Simulation summary

PrZnSn [P63/mmc]; r2SCAN meta-GGA; modulus of rigidity (G) 46.7 GPa; Young modulus 114 GPa; Poisson coefficient 0.21; mass density 7.12 g/cm³; K 64.4 GPa; universal anisotropy index (5G_V/GR + KV/KR − 6) 0.51
Ca4RhPd [C2/c, No. 15]; r2SCAN meta-GGA; modulus of rigidity (G) 15.5 GPa; Young modulus 40.6 GPa; Poisson coefficient 0.31; mass density 3.72 g/cm³; K 35.8 GPa; universal anisotropy index (5G_V/GR + KV/KR − 6) 1.6
Y3Se2S2 [C2/m, No. 12]; r²SCAN+rVV10; modulus of rigidity (G) 38.1 GPa; Young modulus 94.3 GPa; Poisson coefficient 0.24; mass density 4.61 g/cm³; K 58.9 GPa; universal anisotropy index (5G_V/GR + KV/KR − 6) 0.78
Zn2In2S5 [P63mc, No. 186]; r²SCAN+rVV10; modulus of rigidity (G) 23.9 GPa; Young modulus 63.6 GPa; Poisson coefficient 0.33; mass density 4.41 g/cm³; K 62.7 GPa; universal anisotropy index (5G_V/GR + KV/KR − 6) 0.46
NbNiB2 [Pnma, No. 62]; r2SCAN meta-GGA; modulus of rigidity (G) 188 GPa; Young modulus 463 GPa
Sr2Au3In2 [Cmcm]; r2SCAN meta-GGA; modulus of rigidity (G) 19.7 GPa; Young modulus 53.5 GPa; Poisson coefficient 0.36; mass density 9.15 g/cm³; K 61.6 GPa; universal anisotropy index (5G_V/GR + KV/KR − 6) 1.3
Ca2AuP2 [C2/m, No. 12]; r2SCAN meta-GGA; modulus of rigidity (G) 29.1 GPa; Young modulus 76.2 GPa; Poisson coefficient 0.31; mass density 5.16 g/cm³; K 64.2 GPa; universal anisotropy index (5G_V/GR + KV/KR − 6) 3.1
Na8CeSi6O18 [R-3m, No. 166]; r2SCAN meta-GGA; modulus of rigidity (G) 42.4 GPa; Young modulus 110 GPa; Poisson coefficient 0.30; mass density 3.07 g/cm³; K 93.2 GPa; universal anisotropy index (5G_V/GR + KV/KR − 6) 0.05
Gd5O4(SeO3)2Br3 [C2/m, No. 12]; r2SCAN meta-GGA; modulus of rigidity (G) 29.1 GPa; Young modulus 74.6 GPa; Poisson coefficient 0.28; mass density 6.44 g/cm³; K 46.2 GPa; universal anisotropy index (5G_V/GR + KV/KR − 6) 2.6
KY2CuO4 [P-3m1]; r2SCAN meta-GGA; modulus of rigidity (G) 42 GPa; Young modulus 111 GPa
Ir6GaAl5 [Cmmm, No. 65]; r2SCAN meta-GGA; modulus of rigidity (G) 114 GPa; Young modulus 297 GPa; Poisson coefficient 0.30; mass density 13.9 g/cm³; K 252 GPa; universal anisotropy index (5G_V/GR + KV/KR − 6) 0.21
MnRh4AuGa2 [P4/mmm, No. 123]; r2SCAN meta-GGA; modulus of rigidity (G) 69.6 GPa; Young modulus 187 GPa; Poisson coefficient 0.34; mass density 11.7 g/cm³; K 200 GPa; universal anisotropy index (5G_V/GR + KV/KR − 6) 0.90
ScMg7 [I4/mmm]; r2SCAN meta-GGA; modulus of rigidity (G) 17.6 GPa; Young modulus 46.4 GPa; Poisson coefficient 0.32; mass density 1.96 g/cm³; K 42.3 GPa; universal anisotropy index (5G_V/GR + KV/KR − 6) 15
LaRu2GeN [Cmcm]; r2SCAN meta-GGA; modulus of rigidity (G) 70.2 GPa; Young modulus 185 GPa; Poisson coefficient 0.32; mass density 8.72 g/cm³; K 170 GPa; universal anisotropy index (5G_V/GR + KV/KR − 6) 0.23
Ti5InAl4 [P4/mmm, No. 123]; r2SCAN meta-GGA; modulus of rigidity (G) 71.0 GPa; Young modulus 177 GPa; Poisson coefficient 0.25; mass density 4.61 g/cm³; K 118 GPa; universal anisotropy index (5G_V/GR + KV/KR − 6) 0.91
Mn3Au4O8 [P41212, No. 92]; r²SCAN+U; modulus of rigidity (G) 41 GPa; Young modulus 111 GPa
L12 TiNi3 [Pm-3m]; r2SCAN meta-GGA; modulus of rigidity (G) 107 GPa; Young modulus 276 GPa
CuGeO3 [R-3, No. 148]; r2SCAN meta-GGA; modulus of rigidity (G) 25.3 GPa; Young modulus 68.1 GPa; Poisson coefficient 0.35; mass density 3.59 g/cm³; K 74.2 GPa; universal anisotropy index (5G_V/GR + KV/KR − 6) 1.5; vs measured: CuGeO3 (Pmma): density 5.11 g/cm³, bulk modulus 40 GPa (energy-dispersive synchrotron X-ray diffraction)
Ba2PdAu3 [Pmm2, No. 25]; r2SCAN meta-GGA; modulus of rigidity (G) 17.7 GPa; Young modulus 47.9 GPa; Poisson coefficient 0.35; mass density 9.65 g/cm³; K 49.1 GPa; universal anisotropy index (5G_V/GR + KV/KR − 6) 0.58
CaMgMn2O4 [Pmn21]; r2SCAN meta-GGA; modulus of rigidity (G) 27 GPa; Young modulus 74 GPa
Ti2Ni9As [P4/mmm, No. 123]; r2SCAN meta-GGA; modulus of rigidity (G) 97.6 GPa; Young modulus 253 GPa; Poisson coefficient 0.30; mass density 8.54 g/cm³; K 210 GPa; universal anisotropy index (5G_V/GR + KV/KR − 6) 0.29
Mn2FeRhSi [P21]; r2SCAN meta-GGA; modulus of rigidity (G) 74 GPa; Young modulus 190 GPa
Fe3GaAl2 [P4/mmm]; r2SCAN meta-GGA; modulus of rigidity (G) 79 GPa; Young modulus 201 GPa
La2O2(O2) [C2/m, No. 12]; r2SCAN meta-GGA; modulus of rigidity (G) 53.4 GPa; Young modulus 141 GPa; Poisson coefficient 0.32; mass density 6.10 g/cm³; K 127 GPa; universal anisotropy index (5G_V/GR + KV/KR − 6) 0.30